Calculated properties

With PBEsol, we obtain for cubic Co3PdMn4 (No. 229) (in the Co3NiMn4 lattice) a lowest optical phonon at the zone centre (negative if imaginary) of 146.7 cm⁻¹.
With PET-OMat-S (machine-learned potential), we obtain for L12 Pt3Fe a volume of 14.9 Å³/atom. In the lab, it shows a volume of 14.42 Å³/atom (diffraction).
Calculations on tetragonal AuPbTeF (No. 129) (pressurized to 6 GPa) with r2SCAN yield a lowest optical phonon at the zone centre (negative if imaginary) of -26.70 cm⁻¹.
Calculations on Cm4Po3S4 (C2/m) with r2SCAN+rVV10 shifted to the HSE06 gap yield a refractive index at long wavelengths of 3.08, an electronic permittivity of 9.49, a birefringence at long wavelengths of 0.680, a birefringence at 589 nm of 0.600, an onset of direct absorption at 1 per μm of 1.70 eV and a calculated onset above band gap of 0.00 eV.
With r2SCAN, we obtain for Ba6Ti5OS15 (C2221) a highest polar longitudinal frequency of 693 cm-1.
Calculations on orthorhombic Rb2AuBr (No. 63) with PET-MAD-S 1.6 (machine-learned potential) yield a lowest optical phonon at the zone centre (negative if imaginary) of 21.65 cm⁻¹.
Calculations on monoclinic SrLa2TeO7 (No. 14) with r2SCAN yield a gap slope with pressure of 20.3 meV/GPa, a calculated gap slope with log volume of -2.03 eV, a calculated least direct gap slope with log volume of -2.01 eV and a hydrostatic bulk modulus of 99.9 GPa.
Calculations on SbAsSe3 (Pnma) with r2SCAN+rVV10 yield a bulk modulus of 25 GPa.
With HSE06, we obtain for monoclinic LiBO2 (No. 14) a calculated least direct gap of 7.46 eV and a calculated band gap with spin-orbit coupling of 7.46 eV. When LiBO2 (P21/c) is measured, the optical gap is 7.56 eV (vacuum-UV transmission cutoff).
Calculations on tetragonal BaTiO3 (No. 99) with r2SCAN yield a mean electronic permittivity of 5.46. As measured, BaTiO3 (P4mm) has an electronic permittivity of 5.76 (square of refractive index).
With r2SCANh, we obtain for Ag2BeGeS4 (I-4) a calculated band gap of 2.68 eV.
Calculations on holes in Ba2TiSe4 (P21/m) with HSE06 with spin–orbit coupling yield a Seebeck coefficient at 300 K (doping 1e+18 per cm³) of 622 μV/K, a Seebeck coefficient at 300 K (doping 1e+19 per cm³) of 424 μV/K, a Seebeck coefficient at 300 K (doping 1e+20 per cm³) of 232 μV/K and a Seebeck coefficient at 300 K (doping 1e+21 per cm³) of 58 μV/K.
With r2SCAN, we obtain for a cubic LaY3O6(1 1 0) slab (No. 206) (top layer O, then YO, O and 2 La, from the bulk band edges) a surface ionization energy of 4.59 eV.
Calculations on Cs4AgIBr2 (P2/m) with r2SCAN+rVV10 yield a field gradient Vzz (Ag) of 0.56 ×10²¹ V/m², a field gradient's asymmetry (Ag) of 0.18, a field gradient Vzz (I) of 1.32 ×10²¹ V/m², a field gradient's asymmetry (I) of 0.46, a quadrupole coupling size (I) of 22.0 MHz and a highest NQR line (I) of 6.34 MHz.
Calculations on Mn5FeO12 (C2/m) with r2SCAN+U+rVV10 yield an electron mass within layers of 1.5 m_e, an electron density of states mass of 1.9 m_e, an effective density of conduction states at 300 K of 6.4e+19 per cm³, a distance to the next conduction band of its spin of 0.03 eV, a distance to the conduction bottom of the other spin of 0.20 eV and a hole mass of 4.6 m_e.
With r2SCAN+rVV10, we obtain for Ba2AgZnN (P21/m) a field gradient Vzz (N) of 1.60 ×10²¹ V/m², a field gradient's asymmetry (N) of 0.43, a quadrupole coupling size (N) of 0.788 MHz and a highest NQR line (N) of 0.675 MHz.
With band alignment in G0W0 (on r2SCAN's bands), we obtain for the (10-10) surface of Ga4GeC4 (P63mc) a surface ionisation energy by G0W0 of 4.98 eV and a surface electron affinity by G0W0 of 3.40 eV.
With HSE06, we obtain for tetragonal Ba2RuRhGe2 (No. 115) (under uniaxial strain of +0.5% in the [100] direction) a density of states within about 0.2 eV of the Fermi level of 0.703 states/eV per atom, an energy relative to the unstrained cell of 0.245 meV/atom and a uniaxial stress, positive in tension of 0.550 GPa.
With HSE06, we obtain for FrBa2Nb3O10 (P4/mmm) a calculated band gap of 2.75 eV.
Calculations on orthorhombic CdNi5 (No. 65) with r2SCAN yield a density of states within about 0.2 eV of the Fermi level of 1.049 states/eV per atom, a spin polarisation near the Fermi level of -65.73 % and a largest spin moment on one atom of 0.674 μB.
Calculations on FeNi (C2/m) with r2SCAN yield an interband ε2 (0.5 eV) of 40, an interband ε2 (0.75 eV) of 28, an interband ε2 (1 eV) of 24, an interband ε2 (1.25 eV) of 27, an interband ε2 (1.5 eV) of 27 and an interband ε2 (2 eV) of 22.
With mBEEF, we obtain for tetragonal LaScSi (No. 129) a volume of 25.3 Å³/atom.
With r2SCAN, we obtain for Cu6SnWSe7S (R3m) a hole mass (harmonic mean over directions) of 0.313 m_e, a highest zone-centre vibration of the computed cell of 302.6 cm⁻¹ and an energy of mixing from Cu6SnWSe8 and Cu6SnWS8 in the F-43m structure of 5.989 meV/atom.
Calculations on monoclinic Na3NpS4 (No. 13) with HSE06 yield a calculated least direct gap of 1.21 eV.
With LDA, we obtain for rhombohedral TiAs2S6 (No. 146) (+1.5% (0001) biaxial strain) a lowest optical phonon at the zone centre (negative if imaginary) of 86.27 cm⁻¹.
Calculations on hexagonal ZrCoGa (No. 189) with r2SCAN, harmonic yield a top of the phonon spectrum by r2SCAN of 257 cm⁻¹, a lowest phonon among the waves that double the cell (negative if imaginary) by r2SCAN of 74 cm⁻¹, a ratio of the lowest phonon gap's upper edge to its lower (1 if there is no gap) by r2SCAN of 1 and a harmonic heat capacity per volume at 298 K by r2SCAN of 2.515 MJ/(m³·K).
Calculations on rhombohedral Na5Am3O8 (No. 166) with r2SCAN yield a volume of 14.1 Å³/atom.
Calculations on monoclinic NiAu3Zn6 (No. 11) with r2SCAN yield a resistivity times mean free path along worst axis of 16.2 ×10⁻¹⁶ Ω m².
With PBEsol, we obtain for orthorhombic PtCo5Al6 (No. 65) (pressurized to 4 GPa) a density of states within about 0.4 eV of the Fermi level of 0.502 states/eV per atom, a spin polarisation near the Fermi level of 19.45 % and a largest spin moment on one atom of 0.301 μB.
With LDA, we obtain for orthorhombic Ge2N2O (No. 36) a calculated smallest direct gap of 2.974 eV.
Calculations on a P substitutional on S in trigonal CuScS2 (No. 156) (defect on 1c at 2/3, 1/3, 0.14, in the growth limit where it forms most readily) with r2SCAN with HSE06 band edges yield a formation energy with Fermi level at valence band top (charge 0) of 1.52 eV and a formation energy with Fermi level at valence band top (charge -1) of 1.61 eV.
With r2SCAN with spin–orbit coupling, we obtain for tetragonal Fe4Ni5 (No. 139) a spin magnetisation of 1.81 T.